DFT results

At the PBEsol+DMFT level, TaVS5 in P-1 shows an electronic heat capacity coefficient γ of 12.950 mJ/(mol K²).
According to r²SCAN+rVV10, CsCdSb in P4/nmm has an energy above hull of 0.0 meV/atom, a cohesive energy of 2.17 eV/atom, a states at Fermi level of 0.09 per eV per atom, an unenhanced Sommerfeld coefficient of 0.66 mJ/(mol K²), a density of 5.67 g/cm³ and a formation energy with spin-orbit coupling of -0.536 eV/atom.
At the PBEsol+DMFT level, PdPb2 in I4/mcm shows an electronic heat capacity coefficient γ of 3.903 mJ/(mol K²). Experiment gives it a Sommerfeld coefficient of 6.33 mJ/(mol K²) (by heat capacity, on a single crystal).
According to r²SCAN, Mg2Pt5In in Pbam has an energy above hull of 0.0 meV/atom, a cohesive energy of 5.01 eV/atom, a states at Fermi level of 0.36 per eV per atom, an unenhanced Sommerfeld coefficient of 6.80 mJ/(mol K²), a density of 14.96 g/cm³ and a formation energy with spin-orbit coupling of -0.698 eV/atom.
According to PBEsol, quasi-harmonic to first order, at constant pressure, with the electrons' part, if any, Ni2RhIr2 in C2/m has a heat capacity at constant pressure at 300 K by PBEsol of 123.5 J/(mol K).
At the r²SCAN level, skutterudite EuFe4P12 shows a vibrational entropy (50 K) of 10 J/(mol K), a vibrational entropy (100 K) of 56 J/(mol K), a vibrational entropy (200 K) of 201 J/(mol K), a vibrational entropy (298 K) of 328 J/(mol K), a vibrational entropy (600 K) of 597 J/(mol K) and a vibrational entropy (1000 K) of 808 J/(mol K).
At the r²SCAN, quasi-harmonic to first order, at constant pressure, with the electrons' part, if any level, LiRhAl2 in Cmcm shows a heat capacity at constant pressure at 300 K by r2SCAN of 87.2 J/(mol K).
According to PBEsol+DMFT, MoWCo8Pt2 in Pmn21 (2 + 2 superlattice) has an electronic heat capacity coefficient γ of 110.58 mJ/(mol K²).
At the r²SCAN level, Co8RuS8 in Fm-3m shows a vibrational entropy (50 K) of 15 J/(mol K), a vibrational entropy (100 K) of 76 J/(mol K), a vibrational entropy (200 K) of 236 J/(mol K), a vibrational entropy (298 K) of 369 J/(mol K), a vibrational entropy (600 K) of 641 J/(mol K) and a vibrational entropy (1000 K) of 852 J/(mol K).
At the r²SCAN level, Ru2FeSi in Fm-3m shows an energy above hull of 0.0 meV/atom, a cohesive energy of 5.94 eV/atom, a states at Fermi level of 0.51 per eV per atom, an unenhanced Sommerfeld coefficient of 4.84 mJ/(mol K²) and a density of 9.38 g/cm³.
According to r²SCAN, SrPt2P in P6222 has an energy above hull of 4 meV/atom, a cohesive energy of 5.19 eV/atom, a states at Fermi level of 0.41 per eV per atom, an unenhanced Sommerfeld coefficient of 3.88 mJ/(mol K²), a density of 10.64 g/cm³ and a formation energy with spin-orbit coupling of -1.028 eV/atom.
At the PBEsol+DMFT level, pyrite PdSe2 (+0.75% equibiaxial strain in (001)) shows an electronic heat capacity coefficient γ of 4.911 mJ/(mol K²).